When BaBiSe3 (P212121, 40 atoms per cell, diffraction) is measured, the unit-cell volume is 1205 Å³.
Researchers measured H9C3SBr (P21/m, Z = 2, 293 K, diffraction) and found that its unit-cell volume is 312.3 Å³.
Researchers measured KCl (Fm-3m, Z = 4) and found that its unit-cell volume is 249.5 Å³.
When LaPd2Sb2 (CaBe2Ge2 type, P4/nmm, 10 atoms per cell, polycrystal, x-ray diffraction) is measured, the unit-cell volume is 214.2 Å³.
Researchers measured PrRu4Sb12 (Im-3, 34 atoms per cell, X-ray diffraction) and found that its unit-cell volume is 795.3 Å³.
Researchers measured HoP (NaCl type, Fm-3m, Z = 4) and found that its unit-cell volume is 178.1 Å³.
When Pt (fcc, Fm-3m, 4 atoms per cell, 291 K) is measured, the unit-cell volume is 60.01 Å³.
When CsTiP2S8 (Cc, 96 atoms per cell, 220 K, diffraction) is measured, the unit-cell volume is 2573 Å³.
Researchers measured Ir2P (C1, Fm-3m, 12 atoms per cell, powder, X-ray diffraction) and found that its unit-cell volume is 170.3 Å³.
When H5C4SNO4 (P-1, Z = 2, 150 K, diffraction) is measured, the unit-cell volume is 308.7 Å³.
When KEr2CuSe4 (Cmcm, Z = 4, diffraction) is measured, the unit-cell volume is 790 Å³.
When Cr2WO6 (P42/mnm, Z = 2, 4 K, neutron powder diffraction) is measured, the unit-cell volume is 185.9 Å³.
When CaAg (Cmcm, Z = 4, diffraction) is measured, the unit-cell volume is 216.4 Å³.
Researchers measured TiCu (γ, tetragonal, P4/nmm, Z = 2, X-ray powder diffraction) and found that its unit-cell volume is 57.9 Å³.
When Ba2ErNbO6 (Fm-3m, Z = 4, experimental value quoted from Saines) is measured, the unit-cell volume is 596.8 Å³.
When AsS (C2/c, 32 atoms per cell, diffraction) is measured, the unit-cell volume is 811.4 Å³.
When UBrO2 (Cmcm, 16 atoms per cell, diffraction) is measured, the unit-cell volume is 330.1 Å³.
When Ba3ScB3O9 (P63cm, Z = 6, diffraction) is measured, the unit-cell volume is 1263 Å³.
Researchers measured NaV2O5 (Pmn21, 16 atoms per cell, diffraction) and found that its unit-cell volume is 196.1 Å³.
Researchers measured NiSe (millerite type, R3m, hexagonal axes, Z = 9) and found that its unit-cell volume is 289.1 Å³.
Researchers measured Cs2MoCl6 (K2PtCl6 type, Fm-3m, Z = 4, X-ray powder diffraction) and found that its unit-cell volume is 1083 Å³.
Researchers measured Cs2TeI6 (Fm-3m, 36 atoms per cell, 10 K, time-of-flight neutron powder diffraction) and found that its unit-cell volume is 1557 Å³.
When Mg2Si (antifluorite, Fm-3m, Z = 4, 298 K) is measured, the unit-cell volume is 254.6 Å³.
Researchers measured HoCu2Ge2 (CeAl2Ga2 type, I4/mmm, 10 atoms per cell) and found that its unit-cell volume is 166.2 Å³.
When BaNaSbS3 (P21/c, Z = 4, 296 K, diffraction) is measured, the unit-cell volume is 646.9 Å³.
Researchers measured Hg2Cl2 (tetragonal, I4/mmm, 8 atoms per cell) and found that its unit-cell volume is 218.7 Å³.
When K2OsBr6 (K2PtCl6 type, Fm-3m, Z = 4) is measured, the unit-cell volume is 1093 Å³.
Researchers measured SrLiC3N3O3 (C2/c, 88 atoms per cell, 293 K, diffraction) and found that its unit-cell volume is 962.4 Å³.
When Pt2Ca (Cu2Mg type, Fd-3m, 24 atoms per cell) is measured, the unit-cell volume is 438.6 Å³.
Researchers measured Gd3Al19Ni5 (Cmcm, Z = 4, diffraction) and found that its unit-cell volume is 1772 Å³.
Researchers measured Tb3Co3Ga (Cmcm, 28 atoms per cell) and found that its unit-cell volume is 540.8 Å³.
When ZrCr2 (P63/mmc, Z = 4, diffraction) is measured, the unit-cell volume is 186.5 Å³.